Task: estimate the GW (G0W0@PBEsol) result for zinc-blende BeTe.
Answer: computed band gap 2.71 eV
In experiments on it, the band gap is 2.8 eV (indirect).

Task: estimate the PBEsol result for Bi5Re2O12 (C2/m).
Answer: computed band gap 0.00 eV

Task: estimate the GW (G0W0@PBE) result for RbBiS2 (R-3m).
Answer: computed band gap 2.13 eV
Experiment gives it a band gap of 1.36 eV (300 K, thermal gap).

Q: What does PBE give for ordered Ge0.25Si0.75 (P-4m2) (+2.4% biaxial strain in the (110) plane)?
A: The computed band gap is 0.17 eV.

Q: What does GW (G0W0@PBE) give for zinc-blende BP (+2% uniaxial strain along [111])?
A: The computed band gap is 1.86 eV.
In the lab, unstrained BP (F-43m) shows a band gap of 2.0 eV (300 K).

Task: estimate the revPBE result for a (11-20)-oriented surface of InGa2Al2As5 (R3m) (8.1 Å film).
Answer: computed band gap 1.12 eV

Task: estimate the r2SCAN+rVV10 result for Ac4Pb3 (I-43d).
Answer: computed band gap 0.00 eV

Task: estimate the HSE06 result for AlB2O4F (Cm).
Answer: computed band gap 6.82 eV

Q: What does r2SCAN+U give for CuMn2O5 (P-1)?
A: The computed band gap is 0.36 eV.

Q: What does HSE06@PBE give for defect chalcopyrite ZnGa2Te4?
A: The computed band gap is 1.58 eV.
Experiment gives it a band gap of 1.35 eV (defect chalcopyrite, 298 K).

Q: What does HSE06 give for RuInGa2 (Pmn2_1)?
A: The computed band gap is 0.73 eV.

Q: What does r2SCAN give for Ac2ZnO4 (Cmce)?
A: The computed band gap is 1.65 eV.